Computed values

compound, symmetry, system, measured, method, remark, cell volume per atom [Å³/atom]
Cl6 Sn1 Th1, "P-31c, No. 163", -, -, r2SCAN+rVV10, -, 30.4
β-HfMo2O8, C2/c, -, -, PET-OMat-S (machine-learned potential), -, 13.3
cubic CaAuBi, -, -, volume 26.80 Å³/atom (diffraction), r2SCAN+rVV10, -, 27.0
C10H7N3O, "P-1, No. 2", -, "volume 10.15 Å³/atom (120 K, diffraction)", r2SCAN+rVV10, -, 9.6
Br1 I1 Li4 O1, "I4mm, No. 107", -, -, MACE-MPA-0 (machine-learned potential), -, 18.1
Nd4TeSe5, P21/m, -, -, r2SCAN+rVV10, -, 27.4
YMnCo4, I-4m2, -, -, r2SCAN, -, 14.0
chalcopyrite CuGaSe2, -, -, "volume 21.76 Å³/atom (293 K, diffraction)", r2SCAN+D3(BJ)-ATM, -, 21.5
F4 K1 La1, "Pnma, No. 62", -, -, r2SCAN, -, 15.8
Ta1 V6 Zr1, "Amm2, No. 38", -, -, r2SCAN+SOC, -, 15.1
Bi1 P1 Sc2, "P63/mmc, No. 194", biaxially strained by +1.5% in the (11-20) plane, -, HSE06, -, 22.9
ordered Mg0.5Hg0.5S0.25Te0.75, "P3m1, No. 156", -, -, HSE06, -, 32.0
Ag8 Hf1 Hg3 Se8 Sn3 Tc1 Te8, "C2, No. 5", -, -, r2SCAN+rVV10, -, 29.8
Au1 Ca1 Sb1 Sr1, "F-43m, No. 216", -0.75% strain applied along the [100] axis, -, r2SCAN, -, 28.4
Mg1 Mn6 Se5 Te2, "R3m, No. 160", -, -, PET-OMat-S (machine-learned potential), -, 27.9
In3 S4 Sb2 Sc3, "P-1, No. 2", -, -, r2SCAN, -, 24.5
Er3 Ga1 O1, "Pm-3m, No. 221", -, -, r2SCAN, -, 20.3
ZrAl, P4/mmm, -, -, r2SCAN+D3(BJ), -, 18.9
Ga1 La3 O6, "Cmc21, No. 36", -, -, r2SCAN, -, 15.8
Bi6OsO12, P-1, -, -, r2SCAN, -, 15.2
Cu2 Ni1, "Cmcm, No. 63", -, -, PBEsol, -, 10.9
CoIn2, Fddd, at 5 GPa, CoIn2 (Fddd) at ambient pressure: volume 18.46 Å³/atom (diffraction), r2SCAN, -, 17.2
In, "I4/mmm, No. 139", -, volume 26.14 Å³/atom (diffraction), B3LYP, -, 29.4
Co6 Ge1 Mn5, "Immm, No. 71", -, -, r2SCAN, -, 11.5
C1 N5 U6, "C2/m, No. 12", -, -, r2SCAN, -, 15.0
Ca1 Fe4 Sn6, "Fmm2, No. 42", -, -, r2SCAN, -, 20.4
ordered InAs0.8Sb0.2, "Imm2, No. 44", -, -, r2SCAN, -, 29.8
Fe5 Sn1, "P-3m1, No. 164", -, -, PBEsol, -, 12.4
Al3 Cu2 Ru1, "P-3m1, No. 164", -, -, LAK, -, 13.4
Ca1 F1 H3 K2, "Immm, No. 71", biaxially strained by -0.5% in the (001) plane, -, HSE06, -, 19.5
FeCo3Si2, C2/m, at 2.5 GPa, -, MACE-MPA-0 (machine-learned potential), doubtful, 10.8
roubaultite (Cu2U3O8(CO3)2(OH)2·4H2O), -, -, volume 11.38 Å³/atom (diffraction), r2SCAN+rVV10, -, 11.1